formula; space group; system; functional; remark; result; observed
Ba2SrBi2; Cmc2_1, No. 36; -; r2SCAN+rVV10 shifted to the HSE06 gap; -; "na(589 nm) 3.62; index of refraction along b at a wavelength of 589 nm 4.07; refractive index nc at 589 nm 4.20"; -
divanadium phosphide(100); Pnma, No. 62; half a layer of P termination above V; DFT (r2SCAN); -; surface formation energy 2.31 J/m^2; -
Ra2Cd(PO4)(P2O7); Imm2; -; DFT (r2SCAN); -; average electron effective mass 50.00 m_e; -
Na2TlPS4; I-42m, No. 121; -; SG4; -; cell volume per atom 24.3 A^3/atom; -
calcium tungsten oxide(112); I4_1/a, No. 88; O termination above O; DFT (r2SCAN); -; "occupied surface-state energy relative to the VBM 0.28 eV; direction-averaged surface stress (tensile positive) 0.7 N/m"; -
TlNdP2S7; P21/c; -; r2SCAN+rVV10; -; stiffness matrix element C46 2.1 GPa; -
Mn(BH4)2; P-4n2; -; DFT (r2SCAN); -; "absolute value of eQV_zz/h at the boron nucleus 0.398 MHz; highest NQR transition frequency for B 0.199 MHz"; -
HfAu6Ga; P4/mmm, No. 123; -; LAK; -; calculated bandgap 0.00 eV; -
CuAu-ordered GaAlAs2; P-4m2; As on Ga's site; r2SCAN with HSE06 band edges; -; "ZPL of the conduction-band-to-defect transition (initial charge state +1) 1.03 eV; structural relaxation energy after a defect of charge +1 captures an electron 0.17 eV; mean phonon energy of the q → q − 1 electron-capture transition with q = +1 30 meV; lower limit of the Huang-Rhys parameter for electron capture at q = +1 5.7; classical nonradiative multiphonon (NMP) barrier for electron capture in charge state +1 1.07 eV; free-to-bound emission peak (radiative electron capture, initial q = +1) 0.86 eV"; -
La4Y3; I4/mmm, No. 139; -; DFT (r2SCAN); -; "real part of the relative permittivity at 633 nm -5.4; imaginary part of the dielectric function at 633 nm 21"; -
antimony-tellurium-selenium glass (41 at.% Sb, 31 at.% Te and 28 at.% Se); -; -; r2SCAN+rVV10; a learned potential made the glass; "harmonic specific heat at 500 K 0.221 kJ/(kg K); harmonic specific heat at 600 K 0.222 kJ/(kg K)"; -
Zn2Ni3O8; C2/m, No. 12; for T = 600 K; r2SCAN+U; -; "cubic anharmonic force as a percentage of the harmonic force at classical thermal displacements 19; Γ_4ph as a percentage of Γ_total for heat-carrying phonons 13; Wigner coherence term as a percentage of total κL 7"; -
CaBiO2Br; P2_1/m, No. 11; -; DFT (r2SCAN); -; "E_hull 0.0 meV atom⁻¹; cohesive energy of the solid 4.40 eV per atom; mass density 5.69 g/cm³; formation energy per atom including spin-orbit coupling -2.041 eV per atom"; -
BaLaCl4; C2/c, No. 15; -; r2SCAN+rVV10; -; "Bader volume averaged over Ba sites 26.3 Å^3; Bader volume averaged over La sites 21.9 Å^3; Bader volume averaged over Cl sites 31.0 Å^3"; -
delafossite cuprous aluminate; R-3m, No. 166; element: Cu; r2SCAN+U, harmonic; -; RMS displacement of Cu along one axis at 298 K (r2SCAN+U) 0.089 Å; -
ZrZnGa; F-43m; on the lattice of ZrCuGa; DFT (PBEsol); -; calculated bandgap 0.00 eV; -
Ta3GaB2; P6_3/mmc, No. 194; -; DFT (r2SCAN); -; "C_abs/V of a small sphere in water (400–700 nm) 12 μm²/μm³; C_abs/V of a small sphere in water (700–1350 nm) 4.7 μm²/μm³"; -
AuV2O6; P-1; -; r2SCAN+U; -; "largest phonon frequency in the Brillouin zone 915 1/cm; highest zone-center longitudinal optical phonon frequency 915 1/cm; mean phonon frequency 382 1/cm; Debye temperature from the mean lattice vibrational frequency 734 K; widest gap in the phonon density of states 16 1/cm; zero-point vibrational energy (ZPVE) 71.1 meV atom⁻¹"; -
Ca3AlN3; P21/c; -; DFT (r2SCAN); -; cell volume per atom 14.5 A^3/atom; -
RbErO2; R-3m, No. 166; for T = 600 K; DFT (r2SCAN); -; "intragranular κ_lat along the a axis (grain size 100 nm) 4.0 W/m·K; lattice thermal conductivity along the b axis within a single 100 nm grain 4.0 W/m·K; c-axis κph within one 100 nm crystallite 1.9 W/m·K"; -
Sc3TiC2Se2; P3m1, No. 156; -; DFT (r2SCAN); -; "mean atoms-in-molecules (AIM) charge on Sc 1.72 e; mean atoms-in-molecules (AIM) charge on Ti 1.69 e; mean atoms-in-molecules (AIM) charge on C -2.14 e; mean atoms-in-molecules (AIM) charge on Se -1.28 e"; -
CuMg2GeSe4; I-42m, No. 121; -; r2SCAN+rVV10; -; "stiffness matrix element C11 68.1 GPa; stiffness matrix element C12 48.8 GPa; stiffness matrix element C13 47.0 GPa; stiffness matrix element C33 63.3 GPa; stiffness matrix element C44 18.2 GPa; stiffness matrix element C66 0.8 GPa"; -
Pt (111) (Fm-3m) on top of Na2Se (111) (Fm-3m); -; -; r2SCAN+rVV10 with HSE06 band edges; this method failed a lab check: a barrier's change between two metals on one substrate; "Ec − EF at the interface 0.583 eV; EF − Ev at the interface 2.36 eV"; -
HfRh4Zn2Sn; P4/mmm, No. 123; -; DFT (r2SCAN); -; Fermi-level density of states g(EF) in the presence of SOC 0.20 per eV per atom; -
CaCrNpO6; P-31c, No. 163; -; r2SCAN+U; -; "E_hull 148 meV atom⁻¹; mass density 5.89 g/cm³"; -
alpha-Ga2O3; R-3c; Ni substituting for Ga, 1 in 28; DFT (PBEsol); -; "cell spin magnetic moment 1 Bohr magnetons; highest spin moment of any atom 0.763 Bohr magnetons"; -
Al2O3 (0001) (R-3c) on Bi2Se3 (0001) (R-3m); -; -; r2SCAN+rVV10 with HSE06 band edges; -; valence band discontinuity ΔEv (positive if higher in Al2O3) -1.49 eV; -
chalcopyrite CdSiAs2; I-42d; at 1 GPa; hybrid DFT (HSE06); -; calculated bandgap 1.58 eV; CdSiAs2 (I-42d) at ambient pressure: band gap = 1.6 eV
Cr3FeNiSiC; F-43m; (111) surface; DFT (r2SCAN); -; surface formation energy 2.28 J/m^2; -
Mn2Fe2Al2Si5; P-4c2, No. 116; -; DFT (r2SCAN); -; K0 142 GPa; -
Ba3AgSi2O8; C2/m; -; DFT (r2SCAN); -; Curie–Weiss θ -39 K; -
La2Au7Al3; P2/m, No. 10; -; DFT (r2SCAN); -; "a 5.789 Å; b lattice parameter 4.481 Å; c-axis lattice parameter 9.346 Å"; -